Computed values

1. HfSiC2 in No. 156: PBEsol computed band gap 1.19 eV
2. Zn3SbBr3 in No. 6: HSE06 computed band gap 1.53 eV
3. Pb2HfTiO6 in No. 25, +0.5% biaxial strain in the (001) plane: PBEsol computed band gap 2.32 eV
4. rock-salt BaTe in Fm-3m: HSE06@PBE computed band gap 2.14 eV
5. Ni2(AsO4)F in I41/amd: PBE+U computed band gap 3.01 eV
6. CsScS2 in No. 15: HSE06 computed band gap 3.58 eV
7. rock-salt MgO, -0.8% uniaxial strain along [001]: HSE06@PBE computed band gap 6.55 eV; vs experiment: unstrained MgO (rocksalt, Fm-3m): band gap 7.77 eV (300 K)
8. half-Heusler ScAuSn, at 1.5 GPa: HSEsol computed band gap 0.33 eV
9. KO3Br in No. 160, at 3 GPa: LDA computed band gap 3.25 eV
10. B2O3 in R3: DD-r²SCANH computed band gap 11.23 eV; vs experiment: B2O3 (amorphous): optical gap 7.2 eV
11. Li8Zr5S14 in No. 12: HSE06 computed band gap 1.87 eV
12. rock-salt SrTe in No. 225: GW (G0W0@PBE) computed band gap 2.84 eV; vs experiment: smallest direct gap 3.6 eV (optical spectroscopy)
13. BN in F-43m, at 4 GPa: PBEsol computed band gap 4.30 eV; vs experiment: BN (zincblende, F-43m) at ambient pressure: band gap 6.4 eV (300 K)
14. Tl2P2S6 in No. 71: G0W0 with spin-orbit coupling computed band gap 3.01 eV
15. AgAuF5 in C2/c: r2SCAN computed band gap 0.56 eV
16. BaCaAuCl2F3 in No. 67: r2SCAN computed band gap 2.30 eV